Q: What does RPBE give for orthorhombic Cs2AgVS4 (No. 70)?
A: The ΔH_f is -1.0 eV per atom.

Task: estimate the r2SCAN meta-GGA result for Ag3Pd3IrO8 (C2/m).
Answer: ΔH_f -0.5 eV per atom

Q: What does r2SCAN meta-GGA give for rhombohedral ZnO (No. 160)?
A: The ΔH_f is -1.6 eV per atom.
In the lab, ZnO (P63mc) shows a formation enthalpy of -83.17 kcal/mol, or -1.803 eV/atom (powder, 298 K, inactive, BET 0.5 m2/g).

Task: estimate the r2SCAN meta-GGA result for orthorhombic W2Mo2CH2 (No. 55).
Answer: ΔH_f 0.0 eV per atom

Q: What does DFT (PBEsol) give for cubic Ca4Co (No. 221)?
A: The ΔH_f is 0.2 eV per atom.

Task: estimate the rev-vdW-DF2 result for CuGeIn2O5 (P3m1).
Answer: ΔH_f -1.1 eV per atom

Q: What does r2SCAN meta-GGA give for orthorhombic AgZnF3 (No. 63)?
A: The ΔH_f is -2.0 eV per atom.

Q: What does r2SCAN+rVV10 give for Cs3As9P2 (Pbcn)?
A: The ΔH_f is -0.3 eV per atom.

Task: estimate the r2SCAN meta-GGA result for RhAuSn2 (P-3m1).
Answer: ΔH_f -0.3 eV per atom

Task: estimate the r2SCAN+rVV10 result for monoclinic C18H8F2S2 (No. 14).
Answer: ΔH_f -0.1 eV per atom

Task: estimate the B3LYP result for orthorhombic PtGe.
Answer: ΔH_f -0.5 eV per atom
As measured, it has a formation enthalpy of -91 kJ/mol (by direct synthesis calorimetry).

Q: What does DFT (PBEsol) give for K2ScO6Cl (Fm-3m)?
A: The ΔH_f is -1.1 eV per atom.

Task: estimate the r2SCAN meta-GGA result for tetragonal BaZnO (No. 139).
Answer: ΔH_f -1.8 eV per atom

Task: estimate the r2SCAN+rVV10 result for monoclinic C7H6CuN5 (No. 4).
Answer: ΔH_f 0.1 eV per atom

Task: estimate the r2SCAN+rVV10 result for triclinic Tl4Al2SiTe2S5 (No. 2).
Answer: ΔH_f -0.7 eV per atom

Task: estimate the r2SCAN+rVV10 result for trigonal AgGe2Te3 (No. 164).
Answer: ΔH_f 0.0 eV per atom

Task: estimate the rev-vdW-DF2 result for orthorhombic TaW3 (No. 71).
Answer: ΔH_f -0.1 eV per atom

Q: What does r2SCAN meta-GGA give for PuMoC2 (Pnma)?
A: The ΔH_f is -0.3 eV per atom.

Q: What does r2SCAN+rVV10 give for monoclinic BiTe2 (No. 12)?
A: The ΔH_f is -0.2 eV per atom.

Q: What does r2SCAN meta-GGA give for VWIrNi (Pmmm)?
A: The ΔH_f is -0.3 eV per atom.

Task: estimate the r2SCAN meta-GGA result for Na2PbS2 (P-3m1).
Answer: ΔH_f -1.0 eV per atom

Task: estimate the PET-OMat-S (machine-learned potential) result for tetragonal TiNb2In (No. 131).
Answer: ΔH_f 0.0 eV per atom

Task: estimate the r2SCAN+rVV10 result for monoclinic C18H14N2S4 (No. 14).
Answer: ΔH_f 0.1 eV per atom

Q: What does r2SCAN meta-GGA give for trigonal SrSbAsO6 (No. 162)?
A: The ΔH_f is -2.0 eV per atom.

Task: estimate the r2SCAN meta-GGA result for trigonal LaInGe (No. 156).
Answer: ΔH_f -0.7 eV per atom

Q: What does r2SCAN meta-GGA give for orthorhombic YZn2Al (No. 63)?
A: The ΔH_f is -0.5 eV per atom.

Q: What does r2SCAN meta-GGA give for rhombohedral ScTi2W2MoC6 (No. 160)?
A: The ΔH_f is -0.6 eV per atom.

Q: What does HSE06 hybrid DFT give for orthorhombic BaPdSb2 (No. 63) (remark: doubtful: it includes the strain energy of another functional's geometry)?
A: The ΔH_f is -0.9 eV per atom.

Q: What does r2SCAN meta-GGA give for B20 PtAl (No. 198)?
A: The ΔH_f is -1.1 eV per atom.
In the lab, it shows a formation enthalpy of -47.95 kcal/mol (298 K).

Q: What does r2SCAN meta-GGA give for cubic LaYAg2 (No. 225)?
A: The ΔH_f is -0.3 eV per atom.

Task: estimate the MACE-MPA-0 (machine-learned potential) result for MgZn2Hg2Te5 (Imm2).
Answer: ΔH_f -0.4 eV per atom

Q: What does r2SCAN meta-GGA give for trigonal BaMgPd2O6 (No. 162)?
A: The ΔH_f is -1.6 eV per atom.